Ir2Ge3 (R-3c, rhombohedral) | DFT (r2SCAN) | iridium 5d occupation number per atom: 8.0 | mean energy of the filled iridium 5d states measured from the Fermi level: -3.57 eV | germanium 4s occupation number per atom: 1.5 | mean energy of the filled germanium 4s states measured from the Fermi level: -9.02 eV | germanium 4p occupation number per atom: 2.5 | mean energy of the filled germanium 4p states measured from the Fermi level: -3.90 eV
C12H8CoN10 (C2/m, monoclinic) | r2SCAN+rVV10 | atomic volume: 11.4 Å³ per atom [measured: volume = 12.21 Å³/atom (293 K, diffraction)]
PbGe2O6 (P42/mnm, tetragonal) | DFT (r2SCAN) | atomic volume: 10.8 Å³ per atom
Ba3InGaSi2 (Imm2, orthorhombic) | DFT (r2SCAN) | reflectance at a wavelength of 450 nm: 44 % | reflectance at a wavelength of 550 nm: 41 % | reflectance at a wavelength of 633 nm: 41 % | reflectance at a wavelength of 650 nm: 41 %
ScIn2GaN4 (Pmm2, orthorhombic) | SevenNet-0 (machine-learned potential) (remark: without LO-TO splitting) | ω_max(Γ): 532 cm⁻¹
MoPt3 (P4/mmm, tetragonal) | DFT (r2SCAN) | Re(ε) at 633 nm: -16 | imaginary part of the relative permittivity at 633 nm: 32
Sr4Ag (I4/m, tetragonal) | DFT (r2SCAN) | intraband plasma frequency: 2.89 eV | √⟨v_F²⟩: 4.00 ×10⁵ m/s | interconnect figure of merit ρλ: 26.7 ×10⁻¹⁶ Ω m² | ħω_p,min: 2.81 eV | maximum plasma energy ħω_p: 3.04 eV | best-axis ρλ: 24.0 ×10⁻¹⁶ Ω m²
Cs5OCl2F (Cmc21, orthorhombic) | r2SCAN+rVV10 | cesium 5p occupation number per atom: 5.9 | VBM-referenced center of mass of the occupied Cs 5p partial DOS: -8.90 eV | oxygen 2p occupation number per atom: 5.4 | VBM-referenced center of mass of the occupied O 2p partial DOS: -0.18 eV | chlorine 3p occupation number per atom: 5.8 | VBM-referenced center of mass of the occupied Cl 3p partial DOS: -3.74 eV